DFT results

C22H44N2O4 in P-1; r²SCAN+rVV10; C11: 30.2 GPa; C12: 7.4 GPa; C13: 5.2 GPa; C22: 29.9 GPa; C23: 22.5 GPa; C33: 26.6 GPa
CaMg3Sn2 in C2/m; r²SCAN; ε2^inter(0.5 eV): 20; ε2^inter(0.75 eV): 21; ε2^inter(1 eV): 16; ε2^inter(1.25 eV): 20; ε2^inter(1.5 eV): 25; ε2^inter(2 eV): 29
monoclinic AuIrS₂ in P2/c, No. 13; r²SCAN; convex hull distance ΔE_hull: 73 meV per atom; cohesive energy: 4.48 eV per atom; volumetric mass density: 10.08 g/cc; ΔEf with SOC: -0.358 eV per atom
monoclinic Li₃ErSc₂Se₆ in C2/m, No. 12; r²SCAN shifted to the HSE06 gap (remark: 4f levels left out); computed excess of the optical onset over the energy gap: 0.88 eV; E_onset (direct absorption, α = 10/μm): 3.15 eV; direct-transition absorption coefficient α(589 nm): 0.00 per μm; photovoltaic efficiency limit of a 0.5 μm film from direct optical transitions: 3.0 %
trigonal SrIrTeO₆ in P312, No. 149, (10-10) surface plane, terminated by SrO₂ over Ir, from the bulk band edges; r²SCAN; surface ionisation energy: 3.84 eV
CuZn2AlSe4 in I-42m, N on Se's site; r²SCAN with HSE06 band edges (remark: further charges may be stable); no-phonon line energy for electron trapping by the defect in charge state 0: 1.81 eV; lattice relaxation energy for electron capture by the 0 charge state: 0.20 eV; average phonon energy for electron capture in charge state 0: 36 meV; lower-bound Huang-Rhys factor for capture of an electron by the defect with charge 0: 5.6; classical barrier for nonradiative electron capture in the 0 charge state: 3.22 eV; emission peak energy for radiative electron capture in charge state 0: 1.61 eV
monoclinic Al₅N₃As₂ in Cm, No. 8; MACE-MPA-0 (machine-learned potential); ΔHf: -0.86 eV per atom
La3Pd4Ga7 in C2/m; r²SCAN; mean atomic volume: 19.7 A^3/atom
trigonal Na₃InCl₆ in P-31c, No. 163, temperature: 300 K; r²SCAN+rVV10; phonon thermal conductivity: 0.93 W/m·K; κL (isotopically pure): 0.93 W/m·K; κ_lat (grain size 100 nm): 0.79 W/m·K; lattice thermal diffusivity: 0.59 mm²/s; heat capacity at constant volume (Cv): 1.58 MJ/(m³ K); specific-heat-weighted anharmonic phonon linewidth in percent of frequency: 6.1
orthorhombic Sr₂Au₆GeSi in Pmmn, No. 59; r²SCAN; magnitude of the Ge quadrupole coupling constant: 18.3 MHz; highest NQR transition frequency for Ge: 2.90 MHz; main component Vzz of the EFG tensor at Si: 1.10 ×10²¹ V/m²
orthorhombic CuFeAlO₄ in C222₁, No. 20; r²SCAN+U; O 2p orbital occupancy per atom: 5.2; barycentre of the filled part of the O 2p band referenced to the valence band edge Ev: -3.26 eV
Ba3Ho4O9 in R32; r²SCAN; main Raman peak position: 323 cm⁻¹; average electronic permittivity εel: 3.93
K3Zn2NiF9 in P-3m1; r²SCAN+U; max. atomic-sphere spin moment ms: 1.75 μB
rhombohedral Ag₆SiF₁₂ in R-3, No. 148; r²SCAN; C11: 75.2 GPa; C12: 59.1 GPa; C13: 51.1 GPa; C33: 75.7 GPa; C44: 3.8 GPa; C14: -0.7 GPa
tetragonal Mg₂Pd₄Pt₂B in I4/mmm, No. 139; r²SCAN; bare conduction-electron plasma energy Ep: 4.23 eV; lowest unscreened intraband plasma energy over electric-field directions: 4.09 eV; Q_LSP (−ε′/ε″) at 633 nm: 0.49; total solar absorptance of an opaque surface: 37 %; VLT (10 nm film): 23 %; width of the photon-energy range with hyperbolic dispersion: 0.00 eV
monoclinic Sc₂ZrAg₆ in C2/m, No. 12; r²SCAN; mean Bader charge on scandium atoms: 1.57 e; mean Bader charge on zirconium atoms: 1.51 e; mean Bader charge on silver atoms: -0.78 e
tetragonal U₆Ni in I4/mcm, No. 140; r²SCAN; ΔHf: -0.01 eV per atom
rhombohedral GaAl₂C in R-3m, No. 166; r²SCAN (remark: metallic, and in good metals electrons carry most of the heat); Pugh's ratio B/G: 1.88; longitudinal wave speed cL: 7.04 km s⁻¹; transverse acoustic velocity: 3.93 km s⁻¹; average elastic wave velocity vm: 4.37 km s⁻¹; Debye temperature θD: 532 K; κL,min: 1.4 W/m·K
dhcp La in P63/mmc; revPBE+D3; mean atomic volume: 33.6 A^3/atom [lab value: volume = 37.42 Å³/atom (diffraction)]
tetragonal HfMoCo₄ZnAl in P4/mmm, No. 123, double counting: fixed, bands: pbesol, kelvin: 600; PBEsol+DMFT at 600 K with a fixed double counting, paramagnetic; Eg (DMFT, paramagnetic): 0.0 eV; DMFT mass enhancement: 1.90; electronic specific heat coefficient γ per formula unit from dynamical mean-field theory: 40.3 mJ/(mol K²); DMFT long-time local moment along one axis in the paramagnetic state, maximum over sites: 0.49 μB; maximum DMFT instantaneous local moment √⟨m_z²⟩: 1.75 μB
monoclinic Mg₄Sc₃Si₈O₂₄ in P2, No. 3; r²SCAN; avg. Bader vol. (Mg): 5.0 Å^3; avg. Bader vol. (Sc): 9.0 Å^3; avg. Bader vol. (Si): 2.8 Å^3; avg. Bader vol. (O): 15.7 Å^3
TiGeO4 in Cmmm; r²SCAN+SOC; undoped electrical conductivity over relaxation time at 900 K: 0.00013 ×10¹⁸ per Ω m s
cubic Zr₃Al₃N in Fd-3m, No. 227; Boltzmann equation in the hybrid HSE06; coherence fraction κC/κL at room temperature (HSE06, BTE): 3.31 %; average phonon linewidth as a percentage of frequency at room temperature from a BTE calculation at the HSE06 level: 0.50 %
monoclinic LiSr₂OsN₄ in P2₁/m, No. 11; r²SCAN; me*[010]: 2.1 m_e; electron effective mass at 3° from the c axis: 4.7 m_e; effective electron mass at 3° to the a* axis: 19 m_e